compound; space group; functional; atomic volume [Å^3/atom]; measured
Sr4Sn3O10 (strontium tin oxide); Cmce; r2SCANh; 14.8; -
Pd2Ga2Al; P-3m1; DFT (r2SCAN); 16.0; -
LiCu3H4 (lithium copper hydride); Pnma; hybrid DFT (HSE06); 8.8; -
KCu3S2; R-3m; DFT (r2SCAN); 19.2; KCu3S2 (C2/m): volume 18.23 Å³/atom (diffraction)
Hf2TiMoN4 (hafnium titanium molybdenum nitride); P2/m; HSE03; 10.6; -
tetragonal trirutile Ta2CrO6; -; DFT (r2SCAN); 11.2; volume 11.64 Å³/atom (diffraction)
C10H8ClNO2S; P-1; HSE06+D3; 11.6; -
WIrZn; P4/nmm; DFT (r2SCAN); 14.5; -